DFT results

At the hybrid DFT (HSE06) level, CsNdGeI₆ (P312) (remark: 4f levels left out) shows a calculated smallest valence-to-conduction band separation at the same k-point of 3.50 eV, a calculated fundamental gap including spin–orbit effects of 3.33 eV and a calculated SOC-corrected minimum direct gap of 3.34 eV. According to hybrid DFT (HSE06), RbZnAuS₂ (Cmme) has a calculated smallest valence-to-conduction band separation at the same k-point of 2.77 eV. At the DFT (r2SCAN) level, Sr(OH)At (Pnma) shows a calculated smallest valence-to-conduction band separation at the same k-point of 3.33 eV, a calculated fundamental gap including spin–orbit effects of 2.81 eV and a calculated SOC-corrected minimum direct gap of 2.81 eV. At the r2SCANh level, Sr₂CaWO₆ (Pmmn) shows a calculated smallest valence-to-conduction band separation at the same k-point of 4.17 eV, a calculated fundamental gap including spin–orbit effects of 4.13 eV, a ρ_calc of 5.81 g cm⁻³ and an energy above the lowest-energy combination of other phases of 65 meV per atom. Experiment gives Sr2CaWO6 (P21/c) an optical gap of 3.6 eV (at room temperature, from the onset of optical absorption). Experiment gives Sr2CaWO6 (double perovskite, P21/c) a band gap of 3.51 eV (powder, optical gap quoted from earlier work). At the hybrid DFT (HSE06) level, Ag₄ZrSe₄ (I4̄2m) shows a calculated smallest valence-to-conduction band separation at the same k-point of 2.39 eV and a calculated fundamental gap including spin–orbit effects of 1.91 eV. According to DFT (r2SCAN), CaEu₂TeO₆ (R3̄) has a calculated smallest valence-to-conduction band separation at the same k-point of 0.29 eV and a calculated fundamental gap including spin–orbit effects of 0.00 eV. According to hybrid DFT (HSE06), cubic LaAlO3 (Pm-3m) has a calculated smallest valence-to-conduction band separation at the same k-point of 5.02 eV. When LaAlO3 (perovskite, R-3c) is measured, the band gap is 5.6 eV. At the DFT (r2SCAN) level, NiSnOS (P1̄) shows a calculated smallest valence-to-conduction band separation at the same k-point of 0.86 eV and a calculated fundamental gap including spin–orbit effects of 0.54 eV. At the r2SCAN+rVV10 level, LaCuOTe (P4/nmm) shows a calculated smallest valence-to-conduction band separation at the same k-point of 1.44 eV. Experiment gives it a band gap of 2.4 eV (powder, optical measurement). According to r2SCAN+U, LiFe(HPO₃)₂ (I4̄2d) has a calculated smallest valence-to-conduction band separation at the same k-point of 3.01 eV. According to hybrid DFT (HSE06), KMoOCl₄ (P2₁/c) has a calculated smallest valence-to-conduction band separation at the same k-point of 2.96 eV. According to DFT (LDA), Ba₃ZnSb₂O₉ (P6₃/mmc) has a calculated smallest valence-to-conduction band separation at the same k-point of 2.57 eV. According to hybrid DFT (HSE06), Cs2KMnF6 (Fm-3m) has a calculated smallest valence-to-conduction band separation at the same k-point of 3.70 eV. According to hybrid DFT (HSE06), Fr₂PdBr₆ (Fm3̄m) has a calculated smallest valence-to-conduction band separation at the same k-point of 1.63 eV, a calculated fundamental gap including spin–orbit effects of 1.46 eV and a calculated SOC-corrected minimum direct gap of 1.62 eV. At the hybrid DFT (HSE06) level, Th₃Sb₂N₂ (C2/m) shows a calculated smallest valence-to-conduction band separation at the same k-point of 0.72 eV, a calculated fundamental gap including spin–orbit effects of 0.08 eV and a calculated SOC-corrected minimum direct gap of 0.49 eV. According to hybrid DFT (HSE06), Rb₃Mn₂GeCl₉ (P3̄m1) has a calculated smallest valence-to-conduction band separation at the same k-point of 4.15 eV. At the hybrid DFT (HSE06) level, Tl₂Hg₂UI₆ (C2/m) shows a calculated smallest valence-to-conduction band separation at the same k-point of 1.80 eV. According to hybrid DFT (HSE06), Na3YTi2Te6 (C2/m) has a calculated smallest valence-to-conduction band separation at the same k-point of 0.99 eV. According to hybrid DFT (HSE06), Ba₂NiThO₆ (C2/m) has a calculated smallest valence-to-conduction band separation at the same k-point of 2.97 eV. At the GW (G0W0 from r2SCAN) level, SrMnPF (P4/nmm) shows a calculated smallest valence-to-conduction band separation at the same k-point of 1.84 eV, a calculated fundamental gap including spin–orbit effects of 1.64 eV, a Z(VBM) of 0.72 and a renormalisation factor Z at the conduction-band minimum of 0.70. According to r2SCAN+rVV10, KNaGa₂Cl₈ (R3̄) has a calculated smallest valence-to-conduction band separation at the same k-point of 5.17 eV. At the hybrid DFT (HSE06) level, ordered GaSb₀.₂₅As₀.₇₅ (P4̄3m) shows a calculated smallest valence-to-conduction band separation at the same k-point of 0.83 eV. Experimentally, GaSb0.25As0.75 (alloy, F-43m) has a band gap of 1.08 eV (film, 300 K, photoemission). According to hybrid DFT (HSE06), wurtzite MnSe has a calculated smallest valence-to-conduction band separation at the same k-point of 3.32 eV. As measured, MnSe (P63mc) has a band gap of 3.5 eV (nanostructure, optical gap). At the hybrid DFT (HSE06) level, Ba₂OsO₅(OH) (Cm) shows a calculated smallest valence-to-conduction band separation at the same k-point of 1.49 eV. At the r2SCAN0 level, cubic spinel ZnGa₂O₄ shows a calculated smallest valence-to-conduction band separation at the same k-point of 5.94 eV. At the hybrid DFT (HSE06) level, RbHg₂InS₄ (I222) shows a calculated smallest valence-to-conduction band separation at the same k-point of 2.88 eV, a calculated fundamental gap including spin–orbit effects of 2.68 eV and a calculated SOC-corrected minimum direct gap of 2.89 eV. At the hybrid DFT (HSE06) level, WMo₂Te₂Se₂S₂ (P3m1) shows a calculated smallest valence-to-conduction band separation at the same k-point of 0.44 eV, a calculated fundamental gap including spin–orbit effects of 0.12 eV and a calculated SOC-corrected minimum direct gap of 0.26 eV. According to hybrid DFT (HSE06), Ba₆Bi₂SbAs (P2₁/c) has a calculated smallest valence-to-conduction band separation at the same k-point of 1.13 eV, a calculated fundamental gap including spin–orbit effects of 0.88 eV and a calculated SOC-corrected minimum direct gap of 0.88 eV. At the hybrid DFT (HSE06) level, TlZnInBr₄ (P2₁/m) shows a calculated smallest valence-to-conduction band separation at the same k-point of 3.75 eV, a calculated fundamental gap including spin–orbit effects of 3.42 eV and a calculated SOC-corrected minimum direct gap of 3.51 eV. At the DFT (r2SCAN) level, Na3Cd2NpS6 (C2/m) shows a calculated smallest valence-to-conduction band separation at the same k-point of 0.92 eV and a calculated fundamental gap including spin–orbit effects of 0.72 eV. At the GW (G0W0 from r2SCAN) level, Y2GeO5 (C2/c) shows a calculated smallest valence-to-conduction band separation at the same k-point of 6.60 eV, a Z(VBM) of 0.78, a renormalisation factor Z at the conduction-band minimum of 0.85, a calculated fundamental gap including spin–orbit effects of 6.60 eV and a calculated SOC-corrected minimum direct gap of 6.60 eV. At the hybrid DFT (HSE06) level, Na₄GeO₄ (P1̄) shows a calculated smallest valence-to-conduction band separation at the same k-point of 4.75 eV and a calculated fundamental gap including spin–orbit effects of 4.66 eV.